- Pt2TeSe3 in C2/m: HSE06 calculated band gap 0.37 eV
- 1T-SnSSe, +1% uniaxial strain along [11-20]: HSE06+D3(BJ) calculated band gap 1.61 eV; vs measured: SnSSe (alloy, P-3m1): band gap = 1.59 eV (nanostructure, diffuse reflectance)
- BaMnCl4 in I4_1/amd: HSE06 calculated band gap 5.83 eV
- wurtzite cadmium(II) selenide, -2.25% uniaxial strain along [11-20], other dimensions held: WC calculated band gap 0.63 eV; vs measured: unstrained CdSe (hexagonal, P63mc): band gap = 1.74 eV